DFT results

- tetragonal LaIrAs [I4₁md]: PBEsol with spin–orbit coupling λe-ph 0.84, relative contribution of the three lowest phonon branches to λ 36 %, superconducting Tc 4.4 K, anisotropic Tc 4.5 K, McMillan superconducting critical temperature 4.6 K, Allen-Dynes superconducting critical temperature 4.8 K; vs observed: electron–phonon coupling constant 0.58, superconducting temperature 3.1 K
- P63mc CdS(11-20) on Ia-3 Sc2O3(100): r2SCAN+rVV10 work of interfacial separation 1.03 J/m², shortest distance across the interface 2.10 Å, dipole-induced potential shift at the interface 1.61 eV
- tetragonal ScNiRhGe₃ [I4/mmm]: DFT (r2SCAN) DOS at the Fermi level 0.37 per eV per atom
- trigonal Sn₃Sb₂Se₆ [P3̄1m], +1.5% [112̄0]/[0001] shear strain: DFT (LDA) average DOS within approximately ±0.4 eV of the Fermi level 0.147 states/eV per atom
- cubic Sr₆AlFeO₂ [Fm3̄m], -1.5% [111] uniaxial strain, lateral dimensions fixed: BEEF-vdW (remark: doubtful) ΔE vs. the undeformed cell 1.510 meV per atom, uniaxial stress σ (positive in tension) -1.139 GPa
- UReB3 [P63/mmc]: DFT (r2SCAN) volume per atom 11.3 Å3/atom; vs observed: volume 11.40 Å³/atom (diffraction)
- monoclinic PbGeSi [C2/m], in the unit cell of SnGeSi: HSE12+SOC calculated electronic band gap 0.00 eV
- P6/mmm TaB2(10-11) on C2/m BaBiO3(10-1): r2SCAN+rVV10 with HSE06 band edges (remark: this method failed a lab check: a barrier's change between two metals on one substrate) n-SBH -0.555 eV, p-SBH 1.14 eV
- orthorhombic Zn₂PtO₄ [Cmmm]: DFT (r2SCAN) formation energy from the elements -1.15 eV/atom
- tetragonal VCo₂Rh [P4/mmm]: DFT (r2SCAN) Curie point temperature 1110 K, TMF 1390 K, bandwidth of spin-wave excitations 772 meV
- triclinic Bi₂Cu₅B₄O₁₄ [P1̄], (111) facet, outermost layer O, subsurface Bi: DFT (r2SCAN) calculated energy gap at the surface 1.17 eV
- orthorhombic ScMnPdPt [Pmmm]: DFT (r2SCAN) maximum spin moment within an atomic sphere 4.06 μB